Computed values

| compound | space group | system | method | result | measured |
|---|---|---|---|---|---|
| Rb3Ac2Ta3O12 | R3 | - | DFT-HSE06 | computed least direct gap 4.94 eV | - |
| h-BN | P63/mmc, No. 194 | -0.75% axial strain in the [1-100] direction | GFN1-xTB (tight binding) | computed smallest direct gap 3.373 eV | BN (hexagonal (layered), P63/mmc): smallest direct gap = 6.42 eV (film, 300 K, photocurrent excitation spectroscopy) |
| Sr2BiTaO6 | I4/m | - | DFT-PBEsol | computed smallest direct gap 2.654 eV | - |
| AlFeBi2O6 | C2/m, No. 12 | - | r2SCAN+U | energy above competing phases 30 meV/atom | - |
| Zr2AlSiTe2 | P-4m2, No. 115 | - | r2SCAN+rVV10 | energy of formation -0.82 eV/atom | - |
| RhRuMgSb | P4/nmm, No. 129 | - | r2SCAN+rVV10 | energy of formation -0.43 eV/atom | - |
| HgC4F6 | P-1, No. 2 | - | DFT-HSE06 | computed least direct gap 5.27 eV | - |
| ZnBeS2 | P-4m2, No. 115 | under uniaxial strain of -3.6% in the [001] direction, other dimensions fixed | LDA (VWN) | mean electron mass 0.58 m_e | - |
| rock-salt PbSe | Fm-3m | at 6 GPa | DFT-PBEsol | longitudinal speed of sound in a polycrystal 3.723 km/s; transverse speed of sound in a polycrystal 1.970 km/s; elastic Debye temperature 221.6 K | PbSe (Fm-3m) at ambient pressure: transverse speed of sound = 1750 m/s (300 K, ultrasonic pulse-echo), Debye temperature = 138 K (200 K, calorimetric); PbSe (NaCl type, Fm-3m) at ambient pressure: longitudinal speed of sound = 3220 m/s |
| half-Heusler PtHfGe | - | +0.8% axial strain in the [001] direction | AM05 | hole mass (harmonic mean over directions) 0.321 m_e | - |
| NiP8 | P1, No. 1 | - | r2SCAN, of the electrons alone, at long wavelengths | refractive index 4.374; birefringence 0.768 | - |
| Mg7Sr6H26 | C2/m, No. 12 | - | DFT-r2SCAN | density 2.60 g/cm³; energy above competing phases 3 meV/atom; cohesive energy 2.61 eV/atom | - |
| ordered Cd0.5Zn0.5S0.5Se0.5 | P3m1, No. 156 | point defect Cl_Se, -1.5% biaxial strain in the (0001) plane (indexed on the ordered cell), 1 in 9 | DFT (LDA) | lattice constant a 3.895 Å; lattice constant c 6.798 Å; mean distance from the doped site to its 4 nearest neighbours 2.598 Å; change in volume per atom 0.601 % | - |
| V2SrO6 | C2/m, No. 12 | - | DFT-HSE06 | computed band gap 3.98 eV | - |
| Fe2LiOF5 | I41md, No. 109 | - | r2SCAN+U | spin polarisation of a current along its best direction 0.0 %; largest altermagnetic splitting 0.00 eV; mean altermagnetic splitting 0.000 eV; lead of the best altermagnetic order over the best other -34.8 meV per magnetic atom | - |
| (11-20) LuLaO3 surface | P3m1, No. 156 | film thickness 7.5 Å | PBE0@PBE | computed smallest direct gap 5.374 eV | bulk LuLaO3 (perovskite, Pnma): optical gap = 5.6 eV |
| Ti2NCl2 | R-3m, No. 166 | - | rev-vdW-DF2 | density 3.96 g/cm³; energy above competing phases -40 meV/atom; states at Fermi level 0.32 per eV per atom | - |
| HfO2: monoclinic HfO2 with 1 Si added, and 1 Hf and 2 O removed, in charge state +2, structure 7647ab | - | - | DFT-r2SCAN | energy from the start -0.77 eV | - |
| Rh2Y | Fd-3m, No. 227 | - | PET-OMAD-S (machine-learned potential) | shear modulus (Hill average) 68.41 GPa; Young's modulus (Hill average) 179.9 GPa; elastic constant C11 231.8 GPa; elastic constant C12 127.5 GPa; elastic constant C44 82.01 GPa; Poisson's ratio (Hill average) 0.315 | - |
| UBa3O6 | R-3, No. 148 | temperature: 300 | Boltzmann equation in PET-OMat, on a structure that the potential relaxed and DFT didn't | mean lattice thermal conductivity at 300 K by the Boltzmann equation in a learned potential 3.16 W/(m K); lattice thermal conductivity in its best direction at 300 K by the Boltzmann equation in a learned potential 3.25 W/(m K); lattice thermal conductivity in its worst direction at 300 K by the Boltzmann equation in a learned potential 2.99 W/(m K); ratio of the best direction's lattice thermal conductivity to the worst's at 300 K by the Boltzmann equation in a learned potential 1.09; mean lattice thermal conductivity with one isotope of each element at 300 K by the Boltzmann equation in a learned potential 3.16 W/(m K); mean width of the phonons, as a share of their frequency, at 300 K by the Boltzmann equation in a learned potential 3.1 % | - |
| CuGe2P3 | Cc | - | DFT-r2SCAN | bulk modulus 90 GPa | CuGe2P3 (alloy, F-43m): bulk modulus = 86.7 GPa |
| MAX-phase Ti2CGe | - | pressurized to 9 GPa | DFT-r2SCAN | volume 12.7 Å³/atom | - |
| A15 V3Si | Pm-3n | at 9 GPa | PET-OMat-S (machine-learned potential) | volume 12.4 Å³/atom | V3Si (Pm-3n) at ambient pressure: volume = 13.24 Å³/atom (diffraction) |
| Pt3BaSe4 | Pm-3n, No. 223 | NSP calculation | DFT-r2SCAN | computed band gap 0.00 eV | - |